First-principles data

WLaSrNaO$_6$ (F$\bar{4}$3m)
functional: PBE
calculated lowest direct bandgap: 2.550 eV

NbTaP$_2$ (Cm), neutral Nb vacancy defect (site 1 of 2), 24-atom cell
functional: PBE
average outward displacement of the defect's nearest neighbors: -0.030 Å
largest displacement of a host atom: 0.076 Å

PdCo$_4$Fe$_5$ (P4/m), -0.8% uniaxial strain along [110]
functional: PBEsol
magnetic moment per atom: 2.11 μ_B/atom

TiBiSbO$_6$ (P$\bar{3}$1c)
functional: DD-r2SCANH with spin-orbit coupling
calculated VBM–CBM gap: 3.29 eV

Fe$_2$Bi$_5$KO$_{12}$ (P1)
functional: a learned potential, on a structure that the potential relaxed and DFT didn't
volume of the MLFF-optimized structure without DFT optimization: 13.92 Å³ per atom
formation energy from a machine-learning potential on its own relaxed structure without DFT relaxation: -1.258 eV/atom
ML-potential decomposition energy (negative if stable, structure relaxed by the potential and not by DFT): 87 meV atom⁻¹

Heusler AlTiRu$_2$ (Fm$\bar{3}$m)
functional: PBE
magnetic moment per atom: 0.00 μ_B/atom

LaMgNi4 (F-43m)
functional: r²SCAN
average volume per atom: 14.8 Å³ per atom

RhPd$_3$ (Pm$\bar{3}$m)
functional: PET-OMAD-S (machine-learned potential)
average volume per atom: 14.3 Å³ per atom

Ge, doped with 10^20.11 cm⁻³ Ga, grown at 900 °C
functional: VASP (PBEsol with hybrid band edges)
remark: in holes, at the solubility limit
common logarithm of the doping limit per cubic centimetre: 20.67

CsLiCl2 (P4/nmm)
functional: HSE06
ΔH$_f$: -2.03 eV/atom

AgK$_2$Sb (Cmcm)
functional: r²SCAN
high-frequency dielectric constant: 6.57

Cr$_5$NaSe$_8$ (C2/m)
functional: r²SCAN
electron effective mass m*: 0.88 m_0

NiLuSb (F$\bar{4}$3m), on the lattice of TiNiSb
functional: LDA
magnetic moment per atom: 0.00 μ_B/atom

SnGa$_3$Mn$_5$Ti (R3m)
functional: r2SCAN+rVV10
maximum on-site magnetic moment: 3.66 Bohr magnetons
spontaneous magnetization: 1.22 T
absolute spin polarisation at the Fermi level: 20 %
ferromagnetic stabilization energy relative to the lowest competing magnetic order: 37 meV per magnetic atom

Tm$_2$CaO$_4$ (Pnma)
functional: HSE06
density: 7.90 g/cm3
decomposition energy ΔE$_d$ (compound minus competing phases): 49 meV atom⁻¹

rock-salt NaCl
functional: PBEsol
average volume per atom: 22.1 Å³ per atom
lab value: volume 22.43 Å³/atom (298 K, diffraction)